Crystal, Symmetry, System, Functional, Remark, Result, experimental value
ScPS₄, P1̄, hole transport, HSE06 with spin–orbit coupling, -, maximum PF/τ at 300 K 9.3 ×10¹⁰ W/(m K² s); maximum PF/τ at 600 K 20 ×10¹⁰ W/(m K² s); maximum PF/τ at 900 K 27 ×10¹⁰ W/(m K² s), -
LiMnTiF₆ (lithium manganese titanium fluoride), P321, -, hybrid DFT (HSE06), -, ε∞ 2.31; index of refraction (n) 1.52; birefringence 0.002; normal-incidence reflectivity from ε∞ 0.043; electronic polarizability volume 7.55 Å³ per formula unit, -
CeHf3O8, P-1, "O vacancy, site 2i at 0.07 0.98 0.62, in the growth that favours it most", r2SCAN with HSE06 band edges, further charges may be stable, defect formation energy at the valence band maximum (q = +2) -4.79 eV; defect formation energy at the valence band maximum (q = +1) -2.07 eV, -
non-crystalline Ga₂₆Ge₁₂Te₆₂ (at.%), -, -, r2SCAN+rVV10, a learned potential made the glass; this method failed its lab check; its conductivities tend to be low, AF thermal conductivity at 100 K 0.132 W m-1 K-1; AF thermal conductivity at 150 K 0.138 W m-1 K-1; AF thermal conductivity at 200 K 0.141 W m-1 K-1; AF thermal conductivity at 250 K 0.142 W m-1 K-1; AF thermal conductivity at 400 K 0.143 W m-1 K-1; AF thermal conductivity at 500 K 0.144 W m-1 K-1, -
W2B, I4/mcm, (001) surface, DFT (r2SCAN), -, work function 5.02 eV, -
27R-SiC, R3m, "N_C, Wyckoff 3a (0, 0, 0.47), at the chemical potential limit that most favors the defect", r2SCAN with HSE06 band edges, -, defect formation energy at the valence band maximum (q = +1) -1.26 eV; defect formation energy at the valence band maximum (q = 0) 1.61 eV, -
K₄TlF₅ (potassium thallium fluoride), I4, in the Rb₄TlF₅ lattice, HSE06+BSE, -, binding energy Eb of the lowest-energy direct exciton 1.857 eV; lowest dipole-allowed exciton energy 3.972 eV; index of refraction at 589 nm (excitons included) 1.688, -
LiAgSc₂S₄ (lithium silver scandium sulfide), I4̄, -, r2SCAN+D3(BJ)-ATM, -, lowest optical phonon frequency at Γ (imaginary shown as negative) 51.23 cm⁻¹; average high-frequency dielectric constant 5.191; long-wavelength index of refraction (isotropic average) 2.278; birefringence Δn (ne − no) 0.006, -
CdI2-type SiS2, P-3m1, +1.5% biaxial strain in the (0001) plane, rVV10, without LO-TO splitting, top zone-centre optical mode 526 cm⁻¹, "unstrained SiS2 (bulk chain structure of edge-sharing tetrahedra, Ibam): highest zone-centre phonon = 630 cm⁻¹ (Raman)"
Sc₂GeTe₄, C2/m, calculated at 300 K, r2SCAN+rVV10, -, 100 × F_cubic/F_harmonic at classical thermal displacements 22; percentage contribution of four-phonon processes to the scattering of heat-carrying phonons 13; wave-like tunneling share of κL in percent 14, -
Sr₂MnPt₄Sb₃ (strontium manganese platinum antimonide), P4̄m2, -, DFT (r2SCAN), -, Sb 5p orbital occupancy per atom 3.7; occupied Sb 5p band center relative to the Fermi level -3.97 eV, -
CaV₂O₅ (calcium vanadium oxide), Cmcm, -, r2SCAN+U shifted to the HSE06 gap, -, refractive index for 589 nm light polarised parallel to the a-axis 1.84; refractive index at 589 nm for light polarized along b 2.03; refractive index n in the crystallographic c direction at λ = 589 nm 1.87, -
tetragonal GeO₂ (101) on a rhombohedral Ga₂O₃ (101̄1) substrate, -, -, r2SCAN+rVV10 with HSE06 band edges, -, valence band offset (film relative to the substrate) 0.39 eV; conduction band offset (film relative to the substrate) -0.50 eV, -
Tl₂ZrS₃ (thallium zirconium sulfide), P2₁/m, -, r2SCAN with spin–orbit coupling, "The undoped crystal's own electrons and holes change the coefficient by 10 μV/K or more up to 10¹⁸ per cm³ at 900 K, and the second set's often at heavier doping and lower temperature too. Those values hang on the gap, and on giving electrons and holes the same relaxation time. r2SCAN usually makes a gap too narrow. HSE06 gives these bands a gap of 1.31 eV", "Seebeck coefficient S (undoped, DOS scattering, 600 K) 824 uV/K; Seebeck coefficient S (undoped, DOS scattering, 900 K) 547 uV/K", -
NaBaAsS₃, P2₁/c, -, r2SCAN+rVV10, -, ΔE_hull 0.0 meV/atom; crystal binding energy relative to isolated atoms 3.93 eV/atom; mass density 3.55 g/cm^3, -
"non-crystalline La₂O₃–HfO₂–ZrO₂–TeO₂ (41.8 mol% La₂O₃, 44 mol% HfO₂, 7.1 mol% ZrO₂, 7.1 mol% TeO₂)", -, -, r2SCAN+rVV10, a learned potential made the glass, ρ 7.03 g/cm^3, -
KSrReH₉ (potassium strontium rhenium hydride), Pnma, -, DFT (r2SCAN), -, average K Bader charge 0.82 e; average Sr Bader charge 1.48 e; average Re Bader charge 1.12 e; average H Bader charge -0.38 e, -
YBi2O4I, P4/mmm, at 300 K, DFT (r2SCAN), -, phononic part of the thermal conductivity for heat flow along the crystallographic a axis 8.3 W m-1 K-1; κ_lat (b axis) 8.3 W m-1 K-1; lattice thermal conductivity κl in the c direction 1.4 W m-1 K-1, -
AgTaO3, R3c, holes, r2SCAN with spin–orbit coupling, -, Seebeck coefficient at 900 K and a carrier concentration of 1e+18 cm⁻³ 886 uV/K; Seebeck coefficient at 900 K and a carrier concentration of 1e+19 cm⁻³ 688 uV/K; Seebeck coefficient at 900 K and a carrier concentration of 1e+20 cm⁻³ 489 uV/K; Seebeck coefficient at 900 K and a carrier concentration of 1e+21 cm⁻³ 292 uV/K, -
Si2N2O, Cmc21, C on N's site next to interstitial H, hybrid DFT (HSE06), C_N–H_i(-2) is lower with its parts further apart, Eb (> 0 is attractive) for (C_N-Hᵢ)⁻² formed from C_N⁻¹ + Hᵢ⁻¹ -0.61 eV, -
AlVO₄ (aluminum vanadium oxide), P1̄, Oᵢ, hybrid DFT (HSE06), -, (0/-2) charge transition level above the VBM 2.80 eV; (0/-2) charge transition level below the CBM 1.91 eV, -
Hf-Zr-Co compound Hf₃Zr₃Co₄, Amm2, -, DFT (r2SCAN), -, magnetization M 0.03 μ_B/atom, -
AlSi29C29N, P31m, -, DFT (r2SCAN), -, computed Eg 1.83 eV, -
SnSO₄, P1̄, -, r2SCAN+rVV10, -, in-plane electron mass 0.70 m0; electron density-of-states effective mass 1.2 m0; effective density of states for electrons at T = 300 K 3.5e+19 cm^-3; splitting between the lowest and second-lowest conduction bands 0.19 eV; effective hole mass 1.2 m0; hole effective mass parallel to the layers 1.6 m0, -